DFT results

At the HSE06 level, CaNb₂O₆ (calcium niobium oxide) (C2/m, No. 12) shows a calculated E_gap of 5.3 eV. According to r2SCAN, LaAuSi (lanthanum gold silicide) (P6₃/mmc, No. 194) has a formation energy of -0.9 eV/atom. According to PET-OMAD-S (machine-learned potential), CSi₃ (Fmm2, No. 42) has an atomic volume of 15 Å3/atom. According to PBEsol+DMFT at 600 K with J = 0.9 eV, RbRu2O5(OH) (Cm) (j: 0.9, double counting: following, kelvin: 600) has a smaller of the magnetic-ion shares of the valence and conduction band edge states in DMFT, taken as 0 when no gap exists or a wide band sets it of 53 %. At the r2SCAN, averaged at 300 K level, Tl2MgS2 (P-3m1) shows an average hole effective mass of 0.45 mₑ. According to PBEsol, Hg₂ZnS₃ (mercury zinc sulfide) (P3m1, No. 156) has a c44 of 17.54 GPa, a Poisson's ratio (Hill) of 0.364, a polycrystalline longitudinal elastic wave velocity v_l of 3.656 km/s, a S-wave velocity of the polycrystalline material of 1.690 km/s and a θ_D^el of 198.4 K. According to PBE0, ZnCd₃Te₄ (zinc cadmium telluride) (P4̄3m, No. 215) (remark: doubtful: it includes the strain energy of another functional's geometry) has an alloy formation enthalpy from the F4̄3m parent compounds CdTe and ZnTe of 6.637 meV atom⁻¹. According to r2SCAN+D3(BJ), a 2D form of WMoS₂Se₂ (Pm, No. 6) (3-layer) has an energy of cleavage of 0.5 J m-2. According to SevenNet-l3i5 (machine-learned potential), Zr₂TaC₂N (P3̄m1, No. 164) has an atomic volume of 12 Å3/atom. At the PBEsol+DMFT at 600 K with a fixed double counting, paramagnetic level, BaCo₅Ga₆ intermetallic (P6/mmm, No. 191) (double counting: fixed, kelvin: 600) shows a charge gap of the paramagnetic DMFT solution of 0.0 eV, a DMFT mass enhancement of 2.2, a Sommerfeld parameter γ per f.u. in dynamical mean-field theory (DMFT) of 88.8 mJ/(mol K²), a largest screened local moment along one axis from paramagnetic DMFT of 0.9 Bohr magnetons and a largest equal-time local moment along one axis in DMFT of 1.65 Bohr magnetons. At the HSE06 level, T′-La2PdO4 (I4/mmm) shows a calculated E_g^dir of 1.35 eV. At the PBEsol level, greenockite (CdS) (remark: without LO-TO splitting) shows an ω_max(Γ) of 296 cm-1. In experiments on CdS (F-43m), the highest zone-centre phonon is 246 cm⁻¹ (film, 4.1 nm, 100 K, in situ resonant Raman).